formula; space group; case; theory; remark; result; experiment
NbK3Se4; Pnma; -; HSE; -; "calculated smallest direct band-gap energy E_g,dir 2.66 eV; calculated E_g (with SOC) 2.64 eV"; -
GaMgY; P6_3mc; at p = 4 GPa; WC; -; volume per atom 20.7 Å³/atom; GaMgY (P-62m) at ambient pressure: volume = 22.47 Å³/atom (293 K, diffraction)
Co4Fe4SiGe3; Cm; -; r²SCAN; -; "near-Fermi-level density of states (DOS, window half-width ≈ 0.4 eV) 0.601 states/eV per atom; spin polarization ratio near the Fermi energy -47.97 %"; -
Au2SiSb; R-3m; -; r²SCAN; -; "volume-specific absorption cross-section σ_abs/V of a small sphere in H₂O (400–700 nm) 7.2 μm²/μm³; volume-specific absorption cross-section σ_abs/V of a small sphere in H₂O (700–1350 nm) 1.7 μm²/μm³"; -
orthorhombic NdRhO3 (001)/cubic Si (100), fit 2; -; -; r2SCAN+rVV10 with HSE06 band edges; 4f levels left out; "VBM of NdRhO3 relative to Si -0.912 eV; CBM of NdRhO3 relative to Si 0.235 eV"; -
KBiP2S6; P21; -; r2SCAN+rVV10; -; magnetization M 0.00 Bohr magnetons per atom; -
VNbSb4; Cm; -; r²SCAN; -; resistivity–mean free path product along the worst axis 142 ×10⁻¹⁶ Ω m²; -
ZrSiO4 (zirconium silicate); I4_1/amd; defect pair of lanthanum on the zirconium site and aluminum on the silicon site (La_Zr–Al_Si); HSE; -; "association energy (Fermi energy at mid-gap, energy cost of separating the pair) -0.43 eV; association energy (Fermi level at the host's own trapped electron's level, energy cost of separating the pair) -0.43 eV; association energy (neutral pair from neutral constituents, energy cost of separating the pair) 0.14 eV"; -